Simulation summary

## mercury zinc sulfide Hg2ZnS3 (P3m1, trigonal)
SevenNet-0 (machine-learned potential) results
elastic constant C44: 13.02 GPa
Poisson's ratio (Voigt–Reuss–Hill average): 0.366
polycrystalline P-wave velocity: 3.371 km s⁻¹
transverse elastic wave velocity in the polycrystal: 1.551 km s⁻¹
θD from the mean sound velocity: 178.6 K

## NiAs-type ScTe
SevenNet-0 (machine-learned potential) results
elastic constant C44: 42.62 GPa
Poisson's ratio (Voigt–Reuss–Hill average): 0.336
polycrystalline P-wave velocity: 4.146 km s⁻¹
transverse elastic wave velocity in the polycrystal: 2.063 km s⁻¹
θD from the mean sound velocity: 233.8 K

## wurtzite AlN
PBEsol results
elastic constant C44: 111.7 GPa
Poisson's ratio (Voigt–Reuss–Hill average): 0.253
polycrystalline P-wave velocity: 10.55 km s⁻¹
transverse elastic wave velocity in the polycrystal: 6.068 km s⁻¹
θD from the mean sound velocity: 917.4 K
measured: C44 = 120 GPa (wurtzite, 300 K), Poisson's ratio = 0.25 (ceramic, 298 K), longitudinal speed of sound = 11.27 km/s, transverse speed of sound = 6280 m/s, or 6.28 km/s (ceramic), Debye temperature = 962 K (wurtzite, for T < 300 K)

## CaGaHSi (P3m1, trigonal)
PBEsol results
elastic constant C44: 41.20 GPa
Poisson's ratio (Voigt–Reuss–Hill average): 0.195
polycrystalline P-wave velocity: 5.844 km s⁻¹
transverse elastic wave velocity in the polycrystal: 3.599 km s⁻¹
θD from the mean sound velocity: 464.9 K

## MgO (Fm-3m)
PBEsol results
elastic constant C44: 146.1 GPa
Poisson's ratio (Voigt–Reuss–Hill average): 0.187
polycrystalline P-wave velocity: 9.609 km s⁻¹
transverse elastic wave velocity in the polycrystal: 5.963 km s⁻¹
θD from the mean sound velocity: 929.8 K
measured: C44 = 154.6 GPa (rock-salt, single crystal, 293 K), Poisson's ratio = 0.18 (298 K), longitudinal speed of sound = 9.68 km/s (periclase, 298 K, isotropic average from elastic moduli), transverse speed of sound = 6.014 km/s (rock salt, 300 K, Hill average of single-crystal constants, ultrasonic pulse), Debye temperature = 940 K (from elastic constants, low-temperature limit)

## CHf2N2Ti (P3m1, trigonal)
PET-OMat-S (machine-learned potential) results
elastic constant C44: 170.9 GPa
Poisson's ratio (Voigt–Reuss–Hill average): 0.225
polycrystalline P-wave velocity: 6.455 km s⁻¹
transverse elastic wave velocity in the polycrystal: 3.847 km s⁻¹
θD from the mean sound velocity: 564.9 K

## hcp Ru (P63/mmc)
PET-OMAD-S (machine-learned potential) results
elastic constant C44: 173.6 GPa
Poisson's ratio (Voigt–Reuss–Hill average): 0.254
polycrystalline P-wave velocity: 6.790 km s⁻¹
transverse elastic wave velocity in the polycrystal: 3.900 km s⁻¹
θD from the mean sound velocity: 544.1 K
measured: C44 = 189.2 GPa (hexagonal, single crystal, 293 K, ultrasonic), Poisson's ratio = 0.25 (hcp), longitudinal speed of sound = 6530 m/s, or 6.53 km/s, transverse speed of sound = 3668 m/s (polycrystal, 293 K), Debye temperature = 600 K (hexagonal)

## fluorite-type AuGa2
PBEsol results
elastic constant C44: 26.47 GPa
Poisson's ratio (Voigt–Reuss–Hill average): 0.398
polycrystalline P-wave velocity: 3.367 km s⁻¹
transverse elastic wave velocity in the polycrystal: 1.384 km s⁻¹
θD from the mean sound velocity: 175.6 K
measured: Debye temperature = 192 K (calorimetric, specific heat at 1.4-4.2 K)

## SrZn2As2 (P-3m1), on the lattice of SrZn2Sb2
PBEsol results
elastic constant C44: 18.32 GPa
Poisson's ratio (Voigt–Reuss–Hill average): 0.128
polycrystalline P-wave velocity: 3.326 km s⁻¹
transverse elastic wave velocity in the polycrystal: 2.172 km s⁻¹
θD from the mean sound velocity: 237.7 K

## C2SiSn (P3m1, trigonal), constrained to the PbSiC2 lattice
MACE-MPA-0 (machine-learned potential) results
elastic constant C44: 64.83 GPa

## HfSiC2 (P-4m2)
PBEsol results
elastic constant C44: 18.54 GPa
Poisson's ratio (Voigt–Reuss–Hill average): 0.400
polycrystalline P-wave velocity: 5.534 km s⁻¹
transverse elastic wave velocity in the polycrystal: 2.259 km s⁻¹
θD from the mean sound velocity: 324.4 K

## Ag-Al compound AgAl (P6_3/mmc, hexagonal)
PET-OMAD-S (machine-learned potential) results
elastic constant C44: 33.79 GPa
Poisson's ratio (Voigt–Reuss–Hill average): 0.369
polycrystalline P-wave velocity: 4.724 km s⁻¹
transverse elastic wave velocity in the polycrystal: 2.154 km s⁻¹
θD from the mean sound velocity: 286.2 K

## CdSSeZn (P3m1, trigonal)
PET-OMAD-S (machine-learned potential) results
elastic constant C44: 17.50 GPa
Poisson's ratio (Voigt–Reuss–Hill average): 0.347
polycrystalline P-wave velocity: 4.163 km s⁻¹
transverse elastic wave velocity in the polycrystal: 2.015 km s⁻¹
θD from the mean sound velocity: 235.2 K

## RuCuAl4 (I422)
SevenNet-l3i5 (machine-learned potential) results
elastic constant C44: 30.11 GPa
Poisson's ratio (Voigt–Reuss–Hill average): 0.389
polycrystalline P-wave velocity: 5.373 km s⁻¹
transverse elastic wave velocity in the polycrystal: 2.290 km s⁻¹
θD from the mean sound velocity: 308.5 K

## WMo (P4/nmm)
PET-OMAD-S (machine-learned potential) results
elastic constant C44: 99.19 GPa
Poisson's ratio (Voigt–Reuss–Hill average): 0.329
polycrystalline P-wave velocity: 5.304 km s⁻¹
transverse elastic wave velocity in the polycrystal: 2.675 km s⁻¹
θD from the mean sound velocity: 358.0 K

## Ba-Mg-Bi compound BaMg2Bi2 (P-3m1, trigonal)
PET-OMAD-S (machine-learned potential) results
elastic constant C44: 23.13 GPa
Poisson's ratio (Voigt–Reuss–Hill average): 0.242
polycrystalline P-wave velocity: 3.119 km s⁻¹
transverse elastic wave velocity in the polycrystal: 1.819 km s⁻¹
θD from the mean sound velocity: 186.6 K